Task: estimate the PBE+D3 result for a sheet of Sr2CuO2I2 in I4/mmm (1 layer).
Answer: cleavage energy 0.30 J m-2

Task: estimate the r²SCAN+rVV10 result for ZrBr in R3̄m, No. 166.
Answer: interlayer sliding barrier 1.00 meV/Å^2

Task: estimate the r²SCAN result for CsCuCd₂Te₃ in Ama2, No. 40.
Answer: high-frequency dielectric constant ε∞ 7.81

Q: What does PBE give for Cd4S3Se in P3m1?
A: The calculated Eg^dir is 0.744 eV.

Task: estimate the r²SCAN result for Ta₃O₇F in P2/c, No. 13.
Answer: high-frequency dielectric constant ε∞ 5.02

When PtCd0.5Zn0.5 (P4/mmm) is measured, the volume is 15.22 Å³/atom (diffraction).
Task: estimate the r²SCAN result for ordered PtCd₀.₅Zn₀.₅ in P4/mmm, No. 123.
Answer: atomic volume 15.7 Å3/atom

Task: estimate the r²SCANh result for Lu₅Ta₂Nb₃O₂₀ in C2/c, No. 15.
Answer: magnetization M 0.00 μB per atom

Task: estimate the r²SCAN+rVV10 result for CrVAs₂O₆ in P3̄1c, No. 163 (remark: the magnetic order is undecided).
Answer: magnetization M 0.10 μB per atom